Simulation summary

At the PBEsol+DMFT at 600 K level, Mn4B6O13 (I-43m) (double counting: following, kelvin: 600) shows a DMFT magnetic-ion character of the band-edge states (lesser of the two edge values, 0 if there is no gap or a broad band defines it) of 0.0 %.

According to PBEsol, MoVC$_2$ (P$\bar{3}$m1) has a c$_{13}$ of 254.4 GPa, a c$_{33}$ of 665.3 GPa, a c$_{44}$ of 250.5 GPa, a Poisson's ratio (Voigt–Reuss–Hill average) of 0.247, an aggregate compressional wave velocity V$_P$ of 9.058 km/s and a transverse sound velocity v$_t$ of the polycrystalline aggregate of 5.250 km/s.

At the HSE06 level, K$_3$ZrBBr$_{10}$ (R3c) shows a computed band gap of 4.14 eV.

At the rev-vdW-DF2 level, clinopyroxene magnesium metagermanate (4.5 GPa) shows a direction-averaged hole mass m$_h$ (harmonic mean) of 2.012 m_0.

At the Stillinger-Weber (force field) level, zinc-blende ZnSe (F$\bar{4}$3m) ([001] axis strained by -2.4%, remaining dimensions unchanged) shows an energy difference ΔE with respect to the unstrained lattice of 3.830 meV per atom and a uniaxial stress (tension positive) of -2.279 GPa.

In experiments on KI (Fm-3m), the highest zone-centre phonon is 101 cm⁻¹ (film, far-infrared transmission). According to LDA, rock-salt potassium iodide (at the lattice parameters of RbI) (remark: without LO-TO splitting) has an ω$_{max}$(Γ) of 83 cm-1.

At the HSE06 level, sodium hydrogen fluoride (NaHF$_2$) (P6$_3$/mmc) shows a computed minimum direct band gap of 7.96 eV.

According to HSE06, Mg$_2$TaN$_3$ (C2/c) has a mean atomic volume of 12.2 A^3/atom.